Simulation summary

crystal; symmetry; case; method; result; observed
diyttrium carbide; R-3m, no. 166; -3% biaxial strain in the (0001) plane; DFT-PBEsol; "a-axis lattice constant 3.455 Å; c-axis lattice parameter 18.50 Å; crystallographic density Dx 4.945 g/cm³; mean nearest-neighbour distance 2.412 Å; smallest first-neighbour distance of yttrium 2.412 Å; maximum first-shell bond length around yttrium 2.412 Å"; unstrained Y2C (R-3m): a = 3.625, c = 17.964 Å (diffraction)
NbCs3O8; I-42m, no. 121; -; DFT-r2SCAN; "a-axis lattice constant 7.438 Å; c-axis lattice parameter 8.280 Å"; a = 7.395 Å (powder X-ray diffraction)
NbS2; -; sheet, two layers, parallel, S over a deeper S; rVV10; "a-axis lattice constant 3.411 Å; mean nearest-neighbour distance 2.505 Å; thickness d from the bottommost to the topmost atom 9.026 Å; distance between the centres of the two layers 5.928 Å"; -
ordered Hf0.5Zr0.5N; I41/amd, no. 141; -; DFT-PBEsol; "a-axis lattice constant 4.524 Å; c-axis lattice parameter 9.043 Å"; -
Ga2InScO6; P3m1, no. 156; -; DFT-PBEsol; "a-axis lattice constant 3.315 Å; c-axis lattice parameter 12.16 Å"; -
Cs2SnI6; Fm-3m; -; DFT-r2SCAN; "a-axis lattice constant 11.84 Å; crystallographic density Dx 4.585 g/cm³; mean nearest-neighbour distance 3.174 Å"; a = 11.653 Å (powder, diffraction)
ordered Mg0.5Zn0.5O; Cm, no. 8; Cu atom occupying a Zn lattice site (Cu_Zn), under -1.5% of biaxial strain in the (10-10) plane ({211} on the underlying cubic axes), 1 in 9; DFT-PBEsol; "a-axis lattice constant 5.687 Å; unit-cell parameter b 3.186 Å; c-axis lattice parameter 5.536 Å; mean distance between the dopant and its 4 nearest neighbours 1.978 Å; volume change per atom -0.033 %"; -
ordered Ga0.5Al0.5P; P-4m2, no. 115; -; DFT-PBEsol; "a-axis lattice constant 3.860 Å; c-axis lattice parameter 5.451 Å; crystallographic density Dx 3.245 g/cm³; mean nearest-neighbour distance 2.362 Å"; -
zinc-blende AlP; F-43m; at 1.5 GPa; DFT-PBEsol; "a-axis lattice constant 5.439 Å; crystallographic density Dx 2.393 g/cm³; mean nearest-neighbour distance 2.355 Å; smallest first-neighbour distance of phosphorus 2.355 Å; maximum first-shell bond length around phosphorus 2.355 Å; ΔV/V0 -1.659 %"; AlP (cubic, F-43m) at ambient pressure: a = 5.46 Å, density 2.4 g/cm³ (300 K)
boron phosphide; -; 2D sheet, two layers, turned 180°, B over B; r²SCAN+rVV10; "a-axis lattice constant 3.199 Å; mean nearest-neighbour distance 1.847 Å; thickness d from the bottommost to the topmost atom 3.689 Å; distance between the centres of the two layers 3.689 Å"; -
TaWS3Se; P3m1, no. 156; -; r²SCAN+D3(BJ); "a-axis lattice constant 3.279 Å; c-axis lattice parameter 12.44 Å"; -
tetragonal PdO; P42/mmc; at 10 GPa; DFT-PBEsol; "a-axis lattice constant 2.958 Å; c-axis lattice parameter 5.338 Å; crystallographic density Dx 8.705 g/cm³; mean nearest-neighbour distance 1.992 Å; smallest first-neighbour distance of oxygen 1.992 Å; maximum first-shell bond length around oxygen 1.992 Å"; PdO (P42/mmc) at ambient pressure: a = 3.03, c = 5.33 Å (X-ray and neutron diffraction), density 8.31 g/cm³